Simulation summary

crystal; symmetry; case; theory; remark; result; expt.
BaCd2Sb2; P-3m1, trigonal; -; r2SCAN; -; "shear modulus 20 GPa; Young's modulus 51 GPa"; -
Na3Cd2Bi3; Cmcm, orthorhombic; -; LDA; -; volume 28.4 Å³/atom; -
Tb2Cd3Si3O12; Ia-3d, cubic; -; PBEsol; 4f moments left out; net moment 0.00 μB/atom; -
HgZnGeS4; P-42c, tetragonal; -; HSE06; -; net moment 0.00 μB/atom; -
rock-salt CdS; Fm-3m, cubic; -; LDA; doubtful: it includes the strain energy of another functional's geometry; energy relative to the zinc blende structure 70.37 meV/atom; -
SrB2Se2S2; Cc, monoclinic; -; at 0 K, r2SCAN; -; "largest clamped Pockels coefficient r 5.37 pm/V; clamped n³r in the best direction 59.3 pm/V; largest clamped n³r over the permittivity along the field 5.73 pm/V"; -
KBaP; P-62m; -; a learned potential, quasi-harmonic to first order, on a structure that the potential relaxed and DFT didn't; -; "mean linear thermal expansion at 300 K by a learned potential 21.0 10⁻⁶/K; mean Grüneisen parameter at 300 K by a learned potential 1.63; thermal pressure coefficient at 300 K by a learned potential 2.03 MPa/K; thermal expansion along a at 300 K by a learned potential 18.3 10⁻⁶/K; thermal expansion along b at 300 K by a learned potential 18.3 10⁻⁶/K; thermal expansion along c at 300 K by a learned potential 26.5 10⁻⁶/K"; -
LiRhSeS; P-3m1; -; r2SCANh; -; volume 16.8 Å³/atom; -
Sr2SiP4; I-42d; -; PBEsol; -; volume 23.1 Å³/atom; -
WSiC2; P3m1, trigonal; (10-10) in-plane biaxial strain of -2.4%; PBE; -; calculated band gap 0.00 eV; -
RbScF4; Cmc21; -; r2SCAN+rVV10; -; "shear modulus 19 GPa; Young's modulus 49 GPa"; -
NaSn2As2; R-3m, rhombohedral; -; r2SCAN; -; volume 26.1 Å³/atom; volume = 25.55 Å³/atom (diffraction)
Li2EuBe2Ge2; R-3m; -; r2SCAN+rVV10; -; bulk modulus 57 GPa; -
YCu3Ga2; Cmmm; -; anisotropic Eliashberg theory in PBEsol; -; superconducting temperature by anisotropic Eliashberg theory 0.1 K; -
LuCo(BO3)2; R-3, rhombohedral; -; DD-r2SCANH with spin-orbit coupling; -; excess of the least direct gap over the band gap by DD-r2SCANH 0.22 eV; -
PbI2; R3m; -; r2SCAN; -; electronic permittivity by r2SCAN 5.60; PbI2 (P-3m1): electronic permittivity = 6.1 (in the basal plane, infrared reflectivity)